| Formula | Space group | Method | Result | expt. |
|---|---|---|---|---|
| defect chalcopyrite mercury gallium sulfide | - | r²SCAN | optical dielectric constant 6.13 | - |
| Ti(SeO3)2 | P-3 | r²SCAN | optical dielectric constant 4.49 | - |
| KNbB2O6 | Cc | r²SCAN | optical dielectric constant 3.24 | - |
| ZrB2O4F2 | Fmm2 | HSE | optical dielectric constant 2.63; lowest zone-center optical phonon frequency 54 cm-1; highest optical phonon frequency for q → 0 including the nonanalytic term 1566 cm-1 | - |
| PbSnS2 | P21/m | r²SCAN | optical dielectric constant 12.08 | - |
| Na2GeO3 | Cmc21 | r²SCAN | optical dielectric constant 2.57; wavenumber of the softest optical phonon 136 cm-1; highest optical phonon frequency for q → 0 including the nonanalytic term 867 cm-1; polar coupling factor 1/ε(∞) − 1/ε(0) 0.213 | - |
| cubic cesium calcium tribromide | - | r²SCAN | optical dielectric constant 2.91 | - |
| Na2TiMo2O9 | P3c1 | r²SCAN | optical dielectric constant 5.35; lowest zone-center optical phonon frequency 32 cm-1; highest optical phonon frequency for q → 0 including the nonanalytic term 959 cm-1 | - |
| cubic K2LiAlF6 | Fm-3m | r²SCAN | optical dielectric constant 2.03; lowest zone-center optical phonon frequency 125 cm-1; highest optical phonon frequency for q → 0 including the nonanalytic term 653 cm-1 | - |
| anhydrous potassium alum | P-3 | r²SCAN | optical dielectric constant 2.36; wavenumber of the softest optical phonon 100 cm-1; highest optical phonon frequency for q → 0 including the nonanalytic term 1304 cm-1; polar coupling factor 1/ε(∞) − 1/ε(0) 0.260 | - |
| NaAuS2 | P4/mbm | r²SCAN | optical dielectric constant 7.02; wavenumber of the softest optical phonon -32 cm-1; highest optical phonon frequency for q → 0 including the nonanalytic term 352 cm-1 | - |
| TlAs4O6(N3) | P6/mmm | r²SCAN | optical dielectric constant 3.71 | - |
| PbGeBr2Cl2 | P21/m | r²SCAN | optical dielectric constant 5.25 | - |
| RbLiHfTe3 | Pnma | r²SCAN | optical dielectric constant 6.94; wavenumber of the softest optical phonon 12 cm-1; highest optical phonon frequency for q → 0 including the nonanalytic term 360 cm-1; refractive index for light polarised along the slowest principal axis 3.04; maximum principal-axis Born charge Z* for Hf 7.56 e | - |
| NaAuS | Cmcm | r²SCAN | optical dielectric constant 5.20 | - |
| α-tellurium(IV) oxide | - | r²SCAN | optical dielectric constant 5.01; lowest zone-center optical phonon frequency 57 cm-1; highest optical phonon frequency for q → 0 including the nonanalytic term 800 cm-1 | electronic permittivity = 5.38 (alpha, tetragonal paratellurite, single crystal, along c, 300 K, FT-IR reflectance) |